crystal, space group, case, theory, volume per atom [Å³/atom], experiment
Pt₂TiS₂Se₄, No. 164, +1% isotropic strain within the (0001) plane, rev-vdW-DF2, 20.7, -
Hf2ZrSe2Te4, P3m1, -0.8% uniaxial strain along [11-20], HSE06+D3(BJ), 26.6, -
Li₆Si, No. 166, -, DFT-LDA, 15.3, -
H₈N₂ClF, No. 216, 2.5 GPa, PET-MAD-S 1.6+D3(BJ) (machine-learned potential), 7.1, -
Y3NS2, Immm, -, r2SCAN meta-GGA, 18.9, -
CuNiEr, No. 74, -, r2SCAN meta-GGA, 15.4, -
Ti₃O₃N₂, No. 8, -, r2SCAN meta-GGA, 11.4, -
NiFe₄Zr, No. 216, -, r2SCAN meta-GGA, 13.3, -
Al₄TaSc, No. 216, -, r2SCAN meta-GGA, 16.6, -
FeLaSi, No. 129, -1.5% isotropic strain within the (100) plane, SevenNet-0 (machine-learned potential), 19.7, -
ScCuSi3, P2/m, -, r2SCAN meta-GGA, 15.8, -
ZrCo₃O₅, No. 186, -, r2SCAN+U, 11.9, -
Sn₃Ga₃Au₄, No. 156, -, r2SCAN meta-GGA, 21.5, -
Zn₃PdBa, No. 221, 2 GPa, HSEsol, 22.3, -
Sb2AlNAs2, P3m1, -, r2SCAN+SOC, 24.2, -
LaAmCl6, P-6, -, r2SCAN+rVV10, 25.5, -
AlZn₂Y₄Mg, No. 166, -, r2SCAN+D3(BJ), 23.7, -
Zn₂BeSe₂Te, No. 156, -, MS2, 22.4, -
Ge₃SiTe₅, No. 8, -, r2SCAN+rVV10, 30.3, -
WMo2Te4Se2, P3m1, -, r2SCAN+rVV10, 24.6, -
SnPd₂Ca, No. 194, -, r2SCAN meta-GGA, 20.7, -
Cd₃BeSe₂Te₂, No. 25, -, SevenNet-l3i5 (machine-learned potential), 29.5, -
A15 triniobium aluminide, No. 223, -, r2SCAN meta-GGA, 17.4, -
MnCo₃O₈, No. 186, -, r2SCAN+U, 9.5, -
Al₂GaInO₆, No. 148, uniaxial strain ε = +0.5% along [0001], PET-OMAD-S (machine-learned potential), 10.6, -
CuRu₄, No. 71, -2.4% isotropic strain within the (001) plane, PET-OMat-S (machine-learned potential), 13.1, -
PdSmKO₃, No. 12, -, r2SCAN meta-GGA, 15.3, "volume 15.23 Å³/atom (294 K, diffraction)"
Y₂OSeF₂, No. 166, -, PET-OMat-S (machine-learned potential), 15.9, -
Al₃Cu₂Au, No. 123, -, r2SCAN meta-GGA, 14.2, -
Mo3Ru, Pm-3n, -, r2SCAN meta-GGA, 15.2, -
FeTbGe₂, No. 11, -, r2SCAN meta-GGA, 18.3, -
MgTb₂Ge₂, No. 127, -, r2SCAN meta-GGA, 22.4, -